Calculated properties

Q: What does PBEsol give for N-diniobium pentoxide (#12) (+3% (100) biaxial strain, out-of-plane dimension fixed) (remark: without LO-TO splitting)?
A: The highest phonon wavenumber at q = 0 (without LO–TO splitting) is 950 cm^-1.
Experiment gives unstrained Nb2O5 (H, P2/m) a highest zone-centre phonon of 995 cm⁻¹ (298 K).

Task: estimate the r2SCAN with HSE06 band edges result for crystalline VC on top of a-Al2O3, with 4.5 interfacial O atoms per nm² (remark: a learned potential made the glass; doubtful).
Answer: Schottky barrier Φp 4.43 eV

Q: What does r2SCAN give for Fe2Cr21C6 (#225)?
A: The net spin moment is 0.00 μB per atom.

Q: What does r2SCAN+rVV10 give for HAsTeO5 (#14)?
A: The stiffness coefficient c44 is 21.6 GPa, the stiffness coefficient c55 is 23.1 GPa, the stiffness coefficient c66 is 23.0 GPa, the stiffness coefficient c15 is 7.0 GPa, the stiffness coefficient c25 is -4.4 GPa and the stiffness coefficient c35 is 6.3 GPa.

Q: What does r2SCAN give for CuY2N (#63)?
A: The K0 is 99 GPa.

Task: estimate the r2SCAN+U result for CaMn2Cm2Ti2O12 (#1).
Answer: electron density-of-states effective mass 3.1 m0, effective density of states for electrons at room temperature 1.4e+20 per cm³, spacing of the two lowest conduction bands in the spin channel of the CBM 0.06 eV, hole mass 11 m0, mdh* 11 m0 and effective density of states in the valence band at room temperature 9.1e+20 per cm³

Task: estimate the r2SCAN result for SrCo2AsP (I4mm).
Answer: zz component of the Sr electric-field-gradient tensor in its principal axis system -2.62 ×10²¹ V/m², electric field gradient asymmetry η at the strontium nucleus 0.00, Sr NQCC (absolute value) 19.3 MHz, highest zero-field quadrupole resonance frequency of the Sr nuclei 3.22 MHz, zz component of the Co electric-field-gradient tensor in its principal axis system -1.42 ×10²¹ V/m² and electric field gradient asymmetry η at the cobalt nucleus 0.53

Q: What does r2SCAN give for BPSe4 (#82)?
A: The me* (∥ ab) is 1.2 m0 and the electron mass parallel to the c-axis is 0.80 m0.

Q: What does r2SCAN shifted to the HSE06 gap give for GdErO2Se (P3m1) (remark: 4f levels left out)?
A: The absorption threshold for vertical transitions at α = 1 μm⁻¹ is 3.89 eV, the calculated absorption onset energy minus bandgap is 0.70 eV, the absorption threshold for vertical transitions at α = 10 μm⁻¹ is 4.57 eV, the linear absorption coefficient (direct transitions, 589 nm) is 0.00 per μm and the photovoltaic efficiency limit of a 0.5 μm film from direct optical transitions is 0.4 %.

Task: estimate the GLLB-SC result for δ-gallium monoselenide (#186) (under +1.5% shear between [1-100] and [11-20]).
Answer: harmonic average of the effective mass of holes over crystal directions 0.323 m0
When GaSe (P63mc) is measured, the hole mass is 1.17 m_e (film, 3 layers, in the basal plane, room-temperature ARPES).

Task: estimate the r2SCAN result for Ir3NiZr2Si4 (#115).
Answer: partial DOS of Zr 4d states at EF per eV and Zr atom 0.69, partial DOS of Ni 3d states at EF per eV and Ni atom 0.48, partial DOS of Ir 5d states at EF per eV and Ir atom 0.36 and partial DOS of Si 3p states at EF per eV and Si atom 0.22

Q: What does RPA+ on HSE06's orbitals give for Ni interstitial migration in rhombohedral lanthanum aluminium oxide (2+ charge state) (remark: At the highest saddle the closed shell isn't the lowest electronic state; If the spin changes on the way, to 2 unpaired electrons, the barrier in r2SCAN could be as low as 2.36 eV; If the spin changes on the way, to 2 unpaired electrons, the barrier in HSE06 could be as low as 2.08 eV; this method missed its lab check)?
A: The diffusion barrier along [1 2 -1] is 3.28 eV.